First-principles data

When TiSn7O16 [Immm] is calculated with DFT-r2SCAN, the modulus of rigidity is 100 GPa, the E-modulus is 259 GPa, the Poisson's ratio ν is 0.29, the crystal density is 6.61 g/cc, the inverse volume compressibility is 206 GPa and the Ranganathan–Ostoja-Starzewski anisotropy index is 1.6. When TaV5Mn6 [Cmmm] is calculated with DFT-r2SCAN, the modulus of rigidity is 74.3 GPa, the E-modulus is 175 GPa, the Poisson's ratio ν is 0.18, the crystal density is 7.86 g/cc, the inverse volume compressibility is 91.5 GPa and the Ranganathan–Ostoja-Starzewski anisotropy index is 0.02. We ran r²SCAN+rVV10 on CsLiZn12Al2 [P-3m1] and found that its modulus of rigidity is 25 GPa and its E-modulus is 66 GPa. We ran DFT-r2SCAN on Sc2Ni3Si [P6_3/mmc] and found that its modulus of rigidity is 84.3 GPa, its E-modulus is 214 GPa, its Poisson's ratio ν is 0.27, its crystal density is 5.98 g/cc, its inverse volume compressibility is 156 GPa and its Ranganathan–Ostoja-Starzewski anisotropy index is 0.40. When YNi3Sn2 [P-62m] is calculated with DFT-r2SCAN, the modulus of rigidity is 40.0 GPa, the E-modulus is 108 GPa, the Poisson's ratio ν is 0.35, the crystal density is 8.06 g/cc, the inverse volume compressibility is 117 GPa and the Ranganathan–Ostoja-Starzewski anisotropy index is 0.20. When Y5PtTe4 [I4/mmm] is calculated with r²SCAN+rVV10, the modulus of rigidity is 35.8 GPa, the E-modulus is 91.7 GPa, the Poisson's ratio ν is 0.28, the crystal density is 6.82 g/cc, the inverse volume compressibility is 69.2 GPa and the Ranganathan–Ostoja-Starzewski anisotropy index is 1.2. In the lab, BiAlO3 (perovskite, R3c) shows a density of 8.201 g/cm³ (from unit-cell volume). We ran DFT-r2SCAN on BiAlO3 [P2_1/c] and found that its modulus of rigidity is 29.5 GPa, its E-modulus is 74.5 GPa, its Poisson's ratio ν is 0.26, its crystal density is 6.80 g/cc, its inverse volume compressibility is 30.8 GPa and its Ranganathan–Ostoja-Starzewski anisotropy index is 7.6. We ran DFT-r2SCAN on Sc4As3Se [Pm-3m] and found that its modulus of rigidity is 63.8 GPa, its E-modulus is 156 GPa, its Poisson's ratio ν is 0.22, its crystal density is 4.92 g/cc, its inverse volume compressibility is 92.7 GPa and its Ranganathan–Ostoja-Starzewski anisotropy index is 0.38. When Ta2MnAl3 [Cmcm] is calculated with DFT-r2SCAN, the modulus of rigidity is 116 GPa and the E-modulus is 281 GPa. When theta-Fe4Al13 [C2/m] is calculated with DFT-r2SCAN, the modulus of rigidity is 85 GPa and the E-modulus is 207 GPa. When CaMo(BO3)2 [C2/c] is calculated with r²SCAN+U, the modulus of rigidity is 48.3 GPa, the E-modulus is 128 GPa, the Poisson's ratio ν is 0.32, the crystal density is 3.80 g/cc, the inverse volume compressibility is 110 GPa and the Ranganathan–Ostoja-Starzewski anisotropy index is 1.6. We ran DFT-r2SCAN on MgGa2SnO6 [R3] and found that its modulus of rigidity is 90.1 GPa, its E-modulus is 234 GPa, its Poisson's ratio ν is 0.30, its crystal density is 6.04 g/cc, its inverse volume compressibility is 192 GPa and its Ranganathan–Ostoja-Starzewski anisotropy index is 0.30. When Lu2Mn3O6 [P-1] is calculated with DFT-r2SCAN, the modulus of rigidity is 49 GPa and the E-modulus is 130 GPa. We ran r²SCAN+rVV10 on LaMnAsTe [I-4m2] and found that its modulus of rigidity is 30 GPa and its E-modulus is 77 GPa. We ran DFT-r2SCAN on Na2CdF4 [Fd-3m] and found that its modulus of rigidity is 6 GPa and its E-modulus is 17 GPa. When Mg14CdZnO16 [Pmmm] is calculated with DFT-r2SCAN, the modulus of rigidity is 119 GPa, the E-modulus is 288 GPa, the Poisson's ratio ν is 0.21, the crystal density is 4.17 g/cc, the inverse volume compressibility is 166 GPa and the Ranganathan–Ostoja-Starzewski anisotropy index is 0.16. When Ag5Al4 [C2/m] is calculated with DFT-r2SCAN, the modulus of rigidity is 32.4 GPa, the E-modulus is 87.9 GPa, the Poisson's ratio ν is 0.36, the crystal density is 7.27 g/cc, the inverse volume compressibility is 101 GPa and the Ranganathan–Ostoja-Starzewski anisotropy index is 0.77. We ran DFT-r2SCAN on BaRhGa4 [Pmma] and found that its modulus of rigidity is 30.1 GPa, its E-modulus is 77.1 GPa, its Poisson's ratio ν is 0.28, its crystal density is 6.79 g/cc, its inverse volume compressibility is 56.9 GPa and its Ranganathan–Ostoja-Starzewski anisotropy index is 0.62. When Rh4PtAl5 [P4/mmm] is calculated with DFT-r2SCAN, the modulus of rigidity is 62.0 GPa, the E-modulus is 170 GPa, the Poisson's ratio ν is 0.37, the crystal density is 9.16 g/cc, the inverse volume compressibility is 214 GPa and the Ranganathan–Ostoja-Starzewski anisotropy index is 5.5. When ScNiSn [Pnma] is calculated with DFT-r2SCAN, the modulus of rigidity is 43.4 GPa, the E-modulus is 115 GPa, the Poisson's ratio ν is 0.32, the crystal density is 6.84 g/cc, the inverse volume compressibility is 107 GPa and the Ranganathan–Ostoja-Starzewski anisotropy index is 0.48. We ran DFT-r2SCAN on L12 TaRh3 and found that its modulus of rigidity is 166 GPa and its E-modulus is 417 GPa. We ran DFT-r2SCAN on Pd4Pt4Al [I4/mmm] and found that its modulus of rigidity is 64.9 GPa, its E-modulus is 177 GPa, its Poisson's ratio ν is 0.37, its crystal density is 15.4 g/cc, its inverse volume compressibility is 224 GPa and its Ranganathan–Ostoja-Starzewski anisotropy index is 1.0. Measurements on Ti3Nb2C3N2 (alloy, Fm-3m) find a Young's modulus of 480 GPa (sound velocity). We ran DFT-r2SCAN on Ti3Nb2C3N2 [P6_3mc] and found that its modulus of rigidity is 198 GPa and its E-modulus is 484 GPa. When W6RuC7 [P-6m2] is calculated with DFT-r2SCAN, the modulus of rigidity is 267 GPa and the E-modulus is 655 GPa.